a learned potential, quasi-harmonic to first order, at constant pressure, without any electrons' part, on a structure that the potential relaxed and DFT didn't run on beta-Sr2SiO4 (space group P2_1/c) finished: constant-pressure heat capacity at 300 K from a machine-learning potential = 131.6 J/(mol K); vs experiment: heat capacity 134.3 J/(mol K) (298.15 K, evaluated compilation)
a learned potential, quasi-harmonic to first order, at constant pressure, without any electrons' part, on a structure that the potential relaxed and DFT didn't run on orthorhombic CaZrO3 finished: constant-pressure heat capacity at 300 K from a machine-learning potential = 100.5 J/(mol K); vs experiment: heat capacity 96.57 J/(mol K) (perovskite, 298.15 K)
a learned potential, quasi-harmonic to first order, at constant pressure, without any electrons' part, on a structure that the potential relaxed and DFT didn't run on Ni3CoO4 (space group I4/mmm) finished: constant-pressure heat capacity at 300 K from a machine-learning potential = 165.6 J/(mol K)
a learned potential, quasi-harmonic to first order, at constant pressure, without any electrons' part, on a structure that the potential relaxed and DFT didn't run on Ca6Al7O16 (space group I-43d) finished: constant-pressure heat capacity at 300 K from a machine-learning potential = 522 J/(mol K)
a learned potential, quasi-harmonic to first order, at constant pressure, without any electrons' part, on a structure that the potential relaxed and DFT didn't run on Gd3Co8 (space group Im-3m) finished: constant-pressure heat capacity at 300 K from a machine-learning potential = 265 J/(mol K)
a learned potential, quasi-harmonic to first order, at constant pressure, without any electrons' part, on a structure that the potential relaxed and DFT didn't run on V2P2O7 (space group C2/c) finished: constant-pressure heat capacity at 300 K from a machine-learning potential = 178 J/(mol K)
a learned potential, quasi-harmonic to first order, at constant pressure, without any electrons' part, on a structure that the potential relaxed and DFT didn't run on Ti5Si3 (space group P63/mcm) finished: constant-pressure heat capacity at 300 K from a machine-learning potential = 174.4 J/(mol K); vs experiment: heat capacity 187 J/(mol K) (298.15 K)
a learned potential, quasi-harmonic to first order, at constant pressure, on a structure that the potential relaxed and DFT didn't run on Ni2Co(PO4)2 (space group P2_1) finished: constant-pressure heat capacity at 300 K from a machine-learning potential = 217 J/(mol K)
a learned potential, quasi-harmonic to first order, at constant pressure, on a structure that the potential relaxed and DFT didn't run on La4NiGa6Al6 (space group Im-3m) finished: constant-pressure heat capacity at 300 K from a machine-learning potential = 410 J/(mol K)
a learned potential, quasi-harmonic to first order, at constant pressure, on a structure that the potential relaxed and DFT didn't run on ZrSiO4 (space group I41/amd) finished: constant-pressure heat capacity at 300 K from a machine-learning potential = 98.4 J/(mol K); vs experiment: heat capacity 101 J/(mol K) (zircon)
a learned potential, quasi-harmonic to first order, at constant pressure, on a structure that the potential relaxed and DFT didn't run on Ba6CeO8 (space group Fm-3m) finished: constant-pressure heat capacity at 300 K from a machine-learning potential = 344 J/(mol K)
a learned potential, quasi-harmonic to first order, at constant pressure, on a structure that the potential relaxed and DFT didn't run on NiBi (space group P63/mmc) finished: constant-pressure heat capacity at 300 K from a machine-learning potential = 49.6 J/(mol K)
a learned potential, quasi-harmonic to first order, at constant pressure, without any electrons' part, on a structure that the potential relaxed and DFT didn't run on Cu3SiS4 (space group I-42m) finished: constant-pressure heat capacity at 300 K from a machine-learning potential = 176.8 J/(mol K)
a learned potential, quasi-harmonic to first order, at constant pressure, without any electrons' part, on a structure that the potential relaxed and DFT didn't run on Hf4Ru5Si (space group R-3m) finished: constant-pressure heat capacity at 300 K from a machine-learning potential = 237 J/(mol K)
a learned potential, quasi-harmonic to first order, at constant pressure, on a structure that the potential relaxed and DFT didn't run on Rb6MgF8 (space group Fm-3m) finished: constant-pressure heat capacity at 300 K from a machine-learning potential = 358 J/(mol K)
a learned potential, quasi-harmonic to first order, at constant pressure, without any electrons' part, on a structure that the potential relaxed and DFT didn't run on PON (space group I-43m) finished: constant-pressure heat capacity at 300 K from a machine-learning potential = 40.5 J/(mol K)
a learned potential, quasi-harmonic to first order, at constant pressure, without any electrons' part, on a structure that the potential relaxed and DFT didn't run on HfSi2O6 (space group C2/c) finished: constant-pressure heat capacity at 300 K from a machine-learning potential = 143.1 J/(mol K)
a learned potential, quasi-harmonic to first order, at constant pressure, without any electrons' part, on a structure that the potential relaxed and DFT didn't run on Mg4Nb2O9 (space group P-3c1) finished: constant-pressure heat capacity at 300 K from a machine-learning potential = 279 J/(mol K)
a learned potential, quasi-harmonic to first order, at constant pressure, on a structure that the potential relaxed and DFT didn't run on Y4Cr2TaSbO14 (space group C2/m) finished: constant-pressure heat capacity at 300 K from a machine-learning potential = 420 J/(mol K)
a learned potential, quasi-harmonic to first order, at constant pressure, without any electrons' part, on a structure that the potential relaxed and DFT didn't run on CaNi2Ge2 (space group I4/mmm) finished: constant-pressure heat capacity at 300 K from a machine-learning potential = 119.5 J/(mol K)
a learned potential, quasi-harmonic to first order, at constant pressure, without any electrons' part, on a structure that the potential relaxed and DFT didn't run on ScIn3S6 (space group P-31c) finished: constant-pressure heat capacity at 300 K from a machine-learning potential = 226 J/(mol K)
a learned potential, quasi-harmonic to first order, at constant pressure, without any electrons' part, on a structure that the potential relaxed and DFT didn't run on MnCoAs (space group F-43m) finished: constant-pressure heat capacity at 300 K from a machine-learning potential = 70.2 J/(mol K)
a learned potential, quasi-harmonic to first order, at constant pressure, without any electrons' part, on a structure that the potential relaxed and DFT didn't run on HfGeO4 (space group I4_1/a) finished: constant-pressure heat capacity at 300 K from a machine-learning potential = 106.2 J/(mol K)
a learned potential, quasi-harmonic to first order, at constant pressure, without any electrons' part, on a structure that the potential relaxed and DFT didn't run on ordered Ta0.5Nb0.5N (space group P-6m2) finished: constant-pressure heat capacity at 300 K from a machine-learning potential = 36.6 J/(mol K)